Ba5In4Mg [P4/mmm, No. 123] was studied in r²SCAN, where its real part of the dielectric constant at a wavelength of 633 nm equals -8.7 and its imaginary relative permittivity (2nk) at 633 nm equals 14.
Within r2SCAN+rVV10 shifted to the HSE06 gap, Br4CeF2K2 [C2/m, No. 12] is found to have a refractive index in the long-wavelength limit of 1.82, a high-frequency dielectric constant ε∞ of 3.32, an index of refraction n for 589 nm light of 1.95, a birefringence Δn at long wavelengths of 0.201, an optical birefringence at 589 nm of 0.311 and an absorption threshold for vertical transitions at α = 1 μm⁻¹ of 2.46 eV.
Within HSE, a vacancy on the barium sublattice in BaIn2Se4 [Fddd, No. 70] (8b position, fractional coordinates 0.12, 0.12, 0.62) (remark: further charges may be stable) is found to have a charge-state transition level (0/+2) referenced to the VBM of 0.74 eV, a charge-state transition level (0/+2) under the CBM of 1.93 eV, a charge-state transition level (-2/0) referenced to the VBM of 0.98 eV and a charge-state transition level (-2/0) under the CBM of 1.69 eV.
CaPd8PtSr2 [R-3m, No. 166] was studied in r²SCAN (remark: metallic, and in good metals electrons carry most of the heat), where its bulk/shear modulus ratio equals 2.80, its longitudinal speed of sound equals 4.25 km s⁻¹, its transverse acoustic velocity equals 2.09 km s⁻¹, its mean sound velocity vm equals 2.35 km s⁻¹, its Debye characteristic temperature equals 262 K and its amorphous limit of the lattice thermal conductivity equals 0.66 W/m·K.
HoPmRb2S4 [P2/m, No. 10] was studied in r2SCAN+rVV10, where its E_f equals -2.16 eV/atom.
Within HSE, CuInSeS [Cc] is found to have a calculated band gap of 1.08 eV. In the lab, CuInSeS (alloy, I-42d) shows a band gap of 1.2 eV.
Within r²SCAN, AlSc5Se4 [I4/m, No. 87] is found to have an E_f of -1.50 eV/atom.
AsMnO5Zn [Pnma, No. 62] was studied in r2SCAN+U, where its single-crystal elastic constant C11 equals 69.7 GPa, its single-crystal elastic constant C12 equals 36.1 GPa, its single-crystal elastic constant C13 equals 43.9 GPa, its single-crystal elastic constant C22 equals 128 GPa, its single-crystal elastic constant C23 equals 76.4 GPa and its single-crystal elastic constant C33 equals 170 GPa.
LaS3Sb [P21/c, No. 14] was studied in r2SCAN+rVV10, where its single-crystal elastic constant C44 equals 13.9 GPa, its single-crystal elastic constant C55 equals 18.0 GPa, its single-crystal elastic constant C66 equals 27.3 GPa, its single-crystal elastic constant C15 equals -5.6 GPa, its single-crystal elastic constant C25 equals 1.2 GPa and its single-crystal elastic constant C35 equals -6.5 GPa.
Within r²SCAN, CuLa2Pd3Zn4 [P-4m2, No. 115] is found to have an ε″ (interband, 0.5 eV) of 77, an ε″ (interband, 0.75 eV) of 54, an ε″ (interband, 1 eV) of 41, an ε″ (interband, 1.25 eV) of 26, an ε″ (interband, 1.5 eV) of 16 and an ε″ (interband, 2 eV) of 14.
Ni2Se3 [R-3c, No. 167] was studied in r²SCAN, where its nearest-neighbour bond length d(Ni–Se) equals 2.40 Å.
silicon-III was studied in SG4 (remark: doubtful: differences from other cells or methods may come from unequal k-meshes, smearings or other settings; without LO-TO splitting), where its ω_max(Γ) equals 480 cm^-1. Experiment gives Si (diamond, Fd-3m) a highest zone-centre phonon of 15.56 THz (Raman spectroscopy).
Within r²SCAN, Fe3NS2 [Imm2, No. 44] is found to have a shear modulus of 31 GPa and an E-modulus of 83 GPa.
Within r²SCAN, marcasite iron disulfide (absolute temperature 300 K) is found to have a κL of 58 W/m·K, a κL (isotopically pure) of 64 W/m·K, a phonon thermal conductivity κph in grains of size 100 nm of 35 W/m·K, a lattice contribution to the thermal diffusivity of 23 mm²/s, an isochoric heat capacity Cv of 2.51 MJ/(m³ K) and an anharmonic phonon linewidth as a percentage of phonon frequency (weighted by heat capacity) of 0.16. In the lab, FeS2 (Pa-3) shows a thermal conductivity of 47.8 W/(m K) (single crystal, 295 K).
Gd2Pt2O7 [Fd-3m] was studied in BEEF-vdW, where its total magnetic moment per atom equals 0.00 μB per atom.
Ba2O4Th [Pbam, No. 55] was studied in r²SCAN, where its E_f equals -3.40 eV/atom.